Simulation summary

Task: estimate the GGA-PBE result for cubic PtSi (space group P213).
Answer: average volume per atom 15.2 Å³/atom
In experiments on PtSi (Pnma), the volume is 14.79 Å³/atom (diffraction).

Task: estimate the r²SCAN+rVV10 result for Cs4MgP2 (space group R-3m).
Answer: density 3.26 g/cc, formation energy ΔEcp relative to the most competing phases 82 meV per atom and atomization energy per atom 2.18 eV/atom

Task: estimate the GGA-PBE result for orthorhombic ordered Ag2S0.5Se0.5 (space group Amm2).
Answer: transverse acoustic velocity vT in polycrystalline form 1.109 km s⁻¹ and θD from elastic constants 129.4 K

Task: estimate the r²SCAN result for tetragonal PtRhO4 (space group I41md).
Answer: density 9.43 g/cc, formation energy ΔEcp relative to the most competing phases 11 meV per atom, atomization energy per atom 4.53 eV/atom and density of states at the Fermi level 0.37 per eV per atom

Task: estimate the PET-OMAD-S (machine-learned potential) result for V2MoB6 (space group R-3m).
Answer: θD from elastic constants 914.8 K

Q: What does r²SCAN+rVV10 give for ThPt2Ge2 (space group P4/nmm)?
A: The density is 13.52 g/cc, the formation energy ΔEcp relative to the most competing phases is -94 meV per atom, the atomization energy per atom is 6.35 eV/atom and the density of states at the Fermi level is 0.34 per eV per atom.

Q: What does r²SCAN+U give for orthorhombic NaV2Br6 (space group Fdd2)?
A: The calculated lowest direct bandgap is 0.38 eV.

Q: What does r²SCAN give for cubic Sc8Ru3Rh4 (space group Pm-3m)?
A: The average volume per atom is 17.4 Å³/atom.